Reported measurements

| composition | conventional cell volume, lab-measured |
|---|---|
| LuMo2Al4 (YbMo2Al4 type, I4/mmm, Z = 2) | 238.1 Å³, or 17.00 Å³ per atom |
| MgB2 (hexagonal, P6/mmm, Z = 1) | 29.06 Å³, or 9.69 Å³ per atom |
| Dy3GaFeS7 (P63, 24 atoms per cell, 293 K, X-ray diffraction) | 487.2 Å³, or 20.30 Å³ per atom |
| Li3AlN2 (cubic, Ia-3, 96 atoms per cell) | 837.8 Å³, or 8.73 Å³ per atom |
| ZnRh2O4 (cubic spinel, Fd-3m, Z = 8, 300 K, powder X-ray diffraction) | 615.3 Å³, or 10.99 Å³ per atom |
| Cu2ZnGeSe4 (kesterite, I-4, Z = 2) | 346.7 Å³, or 21.67 Å³ per atom |
| Sr2FeO4 (I4/mmm, Z = 2, 1.8 K, neutron powder diffraction) | 183 Å³, or 13.07 Å³ per atom |
| Cd2GeAs4 (Pnma, Z = 4, diffraction) | 675.2 Å³, or 24.12 Å³ per atom |
| H4C6BrClO (I41/a, Z = 16, 150 K, diffraction) | 2710 Å³, or 13.03 Å³ per atom |
| Cu3SnS4 (kuramite, I-42m, Z = 2) | 318.7 Å³, or 19.92 Å³ per atom |
| ZnS (15R, R3m, Z = 15, hexagonal axes) | 591.4 Å³, or 19.71 Å³ per atom |
| InAs (zincblende, F-43m, 8 atoms per cell, 298 K) | 223.6 Å³, or 27.96 Å³ per atom |
| CaMnSi2O6 (C2/c, 40 atoms per cell, diffraction) | 466 Å³, or 11.65 Å³ per atom |
| NiCl2 (R-3m, hexagonal axes, Z = 3, diffraction) | 182.8 Å³, or 20.31 Å³ per atom |
| Mn4Nb2O9 (P-3c1, 30 atoms per cell, diffraction) | 353 Å³, or 11.77 Å³ per atom |
| ScSb (Fm-3m, 8 atoms per cell, 295 K, powder X-ray diffraction) | 198.5 Å³, or 24.82 Å³ per atom |
| CeSn3 (Pm-3m, 4 atoms per cell) | 105.2 Å³, or 26.31 Å³ per atom |
| Mn4N (ε, cubic perovskite type, Pm-3m, 5 atoms per cell, 293 K, X-ray diffraction) | 58.05 Å³, or 11.61 Å³ per atom |
| CaPd2Al3 (hexagonal YNi2Al3 type, P6/mmm, 18 atoms per cell, single crystal, 300 K, single-crystal X-ray diffraction) | 321.9 Å³, or 17.88 Å³ per atom |
| HgS (metacinnabar, F-43m, 8 atoms per cell) | 205.7 Å³, or 25.71 Å³ per atom |
| Bi2MoO6 (Pca21, Z = 4, 298 K, powder XRD) | 490.5 Å³, or 13.62 Å³ per atom |
| LiV2O4 (normal spinel, Fd-3m, Z = 8, powder x-ray diffraction) | 559.7 Å³, or 9.99 Å³ per atom |
| Tb2MgPd2 (P4/mbm, Z = 2, diffraction) | 221.3 Å³, or 22.13 Å³ per atom |
| C10H8Cl2I2N2Pd (P-1, Z = 1, 150 K, diffraction) | 346.2 Å³, or 13.85 Å³ per atom |
| TmCo2Ge2 (I4/mmm, Z = 2, powder X-ray diffraction) | 155.4 Å³, or 15.54 Å³ per atom |
| Co2MnSi (Fm-3m, Z = 4) | 179.9 Å³, or 11.24 Å³ per atom |
| SmPdP (Ni2In type, P63/mmc, Z = 2) | 115.6 Å³, or 19.27 Å³ per atom |
| K2SiF6 (Fm-3m, Z = 4) | 538.2 Å³, or 14.95 Å³ per atom |
| Cs2Cr4O13 (P21/c, Z = 4, 293 K, diffraction) | 1368 Å³, or 18.00 Å³ per atom |
| LiLaGe2 (Pnma, Z = 4, 200 K, diffraction) | 341.6 Å³, or 21.35 Å³ per atom |
| Nb5Ni (Fd-3m, Z = 16, diffraction) | 1578 Å³, or 16.44 Å³ per atom |
| LaAlO3 (rhombohedral perovskite, R-3c, Z = 6, hexagonal axes) | 326.2 Å³, or 10.87 Å³ per atom |